Calculations on Ba2SiO4 (P21/m) with r2SCAN shifted to the HSE06 gap yield a long-wavelength index of refraction of 1.74, an optical permittivity ε_opt of 3.02, a real refractive index (589 nm) of 1.76, a birefringence in the long-wavelength limit of 0.024, an optical birefringence at 589 nm of 0.025 and an Abbe number of 51. Experimentally, Ba2SiO4 (Pnma) has a refractive index of 1.81 (at 589 nm, least principal value, immersion).
Calculations on Bi6NpO12 (R-3) with r2SCAN shifted to the HSE06 gap yield a long-wavelength index of refraction of 2.31, an optical permittivity ε_opt of 5.35, a real refractive index (589 nm) of 2.41, a birefringence in the long-wavelength limit of 0.043, an optical birefringence at 589 nm of 0.051 and an Abbe number of 18.
With r2SCAN+rVV10 shifted to the HSE06 gap, we obtain for Cs8P2S (Immm) a long-wavelength index of refraction of 2.45, an optical permittivity ε_opt of 6.01, a real refractive index (589 nm) of 3.01, a birefringence in the long-wavelength limit of 0.115, an optical birefringence at 589 nm of 1.261 and a threshold energy for direct absorption of 1 per micrometer of 1.63 eV.
Calculations on NH4H2PO4 (P212121) with r2SCAN+rVV10 shifted to the HSE06 gap yield a long-wavelength index of refraction of 1.46, an optical permittivity ε_opt of 2.15, a real refractive index (589 nm) of 1.47, a birefringence in the long-wavelength limit of 0.027, an optical birefringence at 589 nm of 0.028 and an Abbe number of 86. Experiment gives NH4H2PO4 (I-42d) a size of the birefringence of 0.045 (single crystal, green light, optically negative). Experiment gives NH4H2PO4 (tetragonal, I-42d) a refractive index of 1.52 (298 K).
Calculations on RbKOsCl6 (P312) with r2SCAN+rVV10 shifted to the HSE06 gap yield a long-wavelength index of refraction of 1.76, an optical permittivity ε_opt of 3.10, a real refractive index (589 nm) of 1.82, a birefringence in the long-wavelength limit of 0.026, an optical birefringence at 589 nm of 0.041 and a threshold energy for direct absorption of 1 per micrometer of 1.69 eV.
Calculations on K3La2CeO6 (C2/m) with r2SCAN+U shifted to the HSE06 gap yield a long-wavelength index of refraction of 1.82, an optical permittivity ε_opt of 3.33, a real refractive index (589 nm) of 1.86, a birefringence in the long-wavelength limit of 0.091, an optical birefringence at 589 nm of 0.099 and a threshold energy for direct absorption of 1 per micrometer of 3.10 eV.
Calculations on RuS3O9 (Cc) with r2SCAN shifted to the HSE06 gap yield a long-wavelength index of refraction of 1.95, an optical permittivity ε_opt of 3.80, a real refractive index (589 nm) of 2.07, a birefringence in the long-wavelength limit of 0.350, an optical birefringence at 589 nm of 0.507 and an Abbe number of 7.5.
Calculations on Rb3La2InO6 (C2/m) with r2SCAN shifted to the HSE06 gap yield a long-wavelength index of refraction of 1.87, an optical permittivity ε_opt of 3.51, a real refractive index (589 nm) of 1.91, a birefringence in the long-wavelength limit of 0.080, an optical birefringence at 589 nm of 0.088 and an Abbe number of 33.
Calculations on LiMnCr2F8 (Cmm2) with r2SCAN+U shifted to the HSE06 gap yield a long-wavelength index of refraction of 1.55, an optical permittivity ε_opt of 2.40, a real refractive index (589 nm) of 1.59, a birefringence in the long-wavelength limit of 0.097, an optical birefringence at 589 nm of 0.164 and an Abbe number of 10.
With r2SCAN shifted to the HSE06 gap, we obtain for cubic potassium hexafluoroantimonate a long-wavelength index of refraction of 1.39, an optical permittivity ε_opt of 1.94, a real refractive index (589 nm) of 1.40, an Abbe number of 93, a threshold energy for direct absorption of 1 per micrometer of 8.19 eV and a computed excess of the optical onset over the energy gap of 0.40 eV.
With r2SCAN shifted to the HSE06 gap, we obtain for MgHfO3 (Cmcm) a long-wavelength index of refraction of 1.95, an optical permittivity ε_opt of 3.81, a real refractive index (589 nm) of 1.99, a birefringence in the long-wavelength limit of 0.041, an optical birefringence at 589 nm of 0.048 and an Abbe number of 40.
With r2SCAN+rVV10 shifted to the HSE06 gap, we obtain for Na2AcNpCl8 (P2/m) a long-wavelength index of refraction of 1.73, an optical permittivity ε_opt of 3.00, a real refractive index (589 nm) of 1.76, a birefringence in the long-wavelength limit of 0.016, an optical birefringence at 589 nm of 0.019 and an Abbe number of 46.
Calculations on PbZnNiO4 (Imma) with r2SCAN+U shifted to the HSE06 gap yield a long-wavelength index of refraction of 2.17, an optical permittivity ε_opt of 4.72, a real refractive index (589 nm) of 2.30, a birefringence in the long-wavelength limit of 0.090, an optical birefringence at 589 nm of 0.084 and a threshold energy for direct absorption of 1 per micrometer of 2.53 eV.
Calculations on Ca3La2PuN6 (C2/m) with r2SCAN shifted to the HSE06 gap yield a long-wavelength index of refraction of 2.71, an optical permittivity ε_opt of 7.36, a real refractive index (589 nm) of 3.20, a birefringence in the long-wavelength limit of 0.220, an optical birefringence at 589 nm of 0.544 and a threshold energy for direct absorption of 1 per micrometer of 1.68 eV.
Calculations on Na8As2Po (Immm) with r2SCAN+rVV10 shifted to the HSE06 gap yield a long-wavelength index of refraction of 2.69, an optical permittivity ε_opt of 7.23, a real refractive index (589 nm) of 3.01, a birefringence in the long-wavelength limit of 0.104, an optical birefringence at 589 nm of 0.115 and a threshold energy for direct absorption of 1 per micrometer of 0.94 eV.
Calculations on BaCd2(PO4)2 (R-3) with r2SCAN shifted to the HSE06 gap yield a long-wavelength index of refraction of 1.75, an optical permittivity ε_opt of 3.08, a real refractive index (589 nm) of 1.77, a birefringence in the long-wavelength limit of 0.001, an optical birefringence at 589 nm of 0.003 and an Abbe number of 57.
With r2SCAN+rVV10 shifted to the HSE06 gap, we obtain for YScH2Br4 (P-6m2) a long-wavelength index of refraction of 2.16, an optical permittivity ε_opt of 4.68, a real refractive index (589 nm) of 2.25, a birefringence in the long-wavelength limit of 0.105, an optical birefringence at 589 nm of 0.139 and an Abbe number of 18.
Calculations on Cs3Nd2HoO6 (C2/m) with r2SCAN shifted to the HSE06 gap yield a long-wavelength index of refraction of 1.92, an optical permittivity ε_opt of 3.68, a real refractive index (589 nm) of 1.96, a birefringence in the long-wavelength limit of 0.062, an optical birefringence at 589 nm of 0.065 and an Abbe number of 35.
Calculations on Ag2ZnNiF6 (P-1) with r2SCAN+U shifted to the HSE06 gap yield a long-wavelength index of refraction of 1.65, an optical permittivity ε_opt of 2.72, a real refractive index (589 nm) of 1.67, a birefringence in the long-wavelength limit of 0.001, an optical birefringence at 589 nm of 0.001 and an Abbe number of 53.
Calculations on KNaAmNbO5 (P4/nmm) with r2SCAN shifted to the HSE06 gap yield a long-wavelength index of refraction of 1.85, an optical permittivity ε_opt of 3.42, a real refractive index (589 nm) of 1.88, a birefringence in the long-wavelength limit of 0.023, an optical birefringence at 589 nm of 0.029 and an Abbe number of 43.
Calculations on Sr3Sn2VO9 (C2/m) with r2SCAN+U shifted to the HSE06 gap yield a long-wavelength index of refraction of 1.97, an optical permittivity ε_opt of 3.90, a real refractive index (589 nm) of 2.02, a birefringence in the long-wavelength limit of 0.086, an optical birefringence at 589 nm of 0.100 and an Abbe number of 31.
With r2SCAN+U shifted to the HSE06 gap, we obtain for InMoOF2 (P4/mmm) a long-wavelength index of refraction of 2.32, an optical permittivity ε_opt of 5.39, a real refractive index (589 nm) of 2.61, a birefringence in the long-wavelength limit of 0.273, an optical birefringence at 589 nm of 0.221 and a threshold energy for direct absorption of 1 per micrometer of 2.14 eV.
With r2SCAN+rVV10 shifted to the HSE06 gap, we obtain for In2SiF8 (C2/m) a long-wavelength index of refraction of 1.62, an optical permittivity ε_opt of 2.63, a real refractive index (589 nm) of 1.67, a birefringence in the long-wavelength limit of 0.188, an optical birefringence at 589 nm of 0.263 and an Abbe number of 16.
With r2SCAN+U shifted to the HSE06 gap, we obtain for FeCr(PO4)2 (P21/m) a long-wavelength index of refraction of 1.86, an optical permittivity ε_opt of 3.45, a real refractive index (589 nm) of 1.91, a birefringence in the long-wavelength limit of 0.065, an optical birefringence at 589 nm of 0.072 and an Abbe number of 21.